LDA predicts that LiPdGa₂ [Fm-3m] has a theoretical bandgap of 0.00 eV.
PW91 predicts that B1 scandium monosulfide (under 8 GPa pressure) has a theoretical bandgap of 0.00 eV. When ScS (Fm-3m) at ambient pressure is measured, the band gap is 0 eV (a metal, no gap).
DD-r2SCANH with spin-orbit coupling gives NaThMnH₆ [F-43m] a theoretical bandgap of 3.27 eV.
HSE06 gives RbNdTe2 [R-3m] (remark: 4f levels left out) a theoretical bandgap of 1.90 eV.